Calculated properties

- Ba2P2S6 [P-1]: r2SCAN+rVV10 volume 25 Å³ per atom; vs measured: Ba2P2S6 (P21/c): volume = 25.44 Å³/atom (diffraction)
- BaMg5Bi4 [P-3m1], Pr_Ba defect, in the growth environment that most promotes this defect: r2SCAN+rVV10 with HSE06 band edges formation energy with Fermi level at valence band top (charge +1) -0.48 eV, formation energy with Fermi level at valence band top (charge 0) 0.11 eV
- PbAl2O5 [Cmcm]: r2SCAN shifted to the HSE06 gap onset of direct absorption at 1 per μm 3.44 eV, calculated onset above band gap 0.51 eV, onset of direct absorption at 10 per μm 3.74 eV, direct absorption at 589 nm 0.00 per μm, efficiency of an ideal solar cell 0.5 μm thick by direct absorption 1.4 %
- KSr2Cd2Sb3 [Pnma]: r2SCAN+rVV10 shifted to the HSE06 gap calculated onset above band gap 0.43 eV, onset of direct absorption at 10 per μm 1.76 eV, direct absorption at 589 nm 12 per μm, efficiency of an ideal solar cell 0.5 μm thick by direct absorption 15.6 %